Simulation summary

Calculations on Al<sub>2</sub>S<sub>2</sub>Se<sub>2</sub>Sr (space group Cccm, no. 66) (with the lattice vectors of SrGa<sub>2</sub>S<sub>2</sub>Se<sub>2</sub>) with rev-vdW-DF2 yield a calculated bandgap energy of 3.16 eV. Calculations on HfTiAu2 (space group C2/m) with HSE06 yield a calculated bandgap energy of 0.00 eV. Calculations on cubic perovskite BaO<sub>3</sub>Zr with HSE06+D3 yield a calculated bandgap energy of 4.78 eV. In experiments on it, the band gap is 5.0 eV (perovskite, powder, optical spectroscopy). With HSE06, we obtain for E-type Eu<sub>2</sub>O<sub>7</sub>Si<sub>2</sub> (space group Pnma, no. 62) a calculated bandgap energy of 3.37 eV. With HSE06+D3(BJ), we obtain for a 2D slab of orthorhombic P<sub>2</sub>Si (space group Pnma, no. 62) (2-layer) a calculated bandgap energy of 2.05 eV. Experiment gives bulk P2Si (Pnma) an optical gap of 2.06 eV (5.5 K, A-exciton photoluminescence). Calculations on B<sub>2</sub>O<sub>16</sub>PtS<sub>4</sub> (space group P-1, no. 2) with GW (G₀W₀@r2SCAN) yield a calculated bandgap energy of 6.02 eV. With HSE12, we obtain for SSi<sub>3</sub>Te<sub>2</sub>Y<sub>6</sub> (space group C2/m, no. 12) a calculated bandgap energy of 0.00 eV. With r²SCAN, we obtain for Fr<sub>2</sub>I<sub>5</sub>NbSe (space group I4mm, no. 107) a calculated bandgap energy of 0.81 eV. With HSE06, we obtain for AlMg<sub>6</sub>O<sub>8</sub> (space group Fm-3m, no. 225) a calculated bandgap energy of 0.00 eV. Calculations on Hf2ZrRu (space group P4/mmm) with r²SCAN yield a calculated bandgap energy of 0.00 eV. Calculations on Pt<sub>5</sub>SSe<sub>8</sub>Te (space group P3m1, no. 156) (biaxially strained by +1.5% in the (0001) plane) with vdW-DF2 yield a calculated bandgap energy of 0.00 eV. Calculations on AlN<sub>3</sub>Sc<sub>2</sub> (space group Pmmm, no. 47) with HLE17 yield a calculated bandgap energy of 0.87 eV.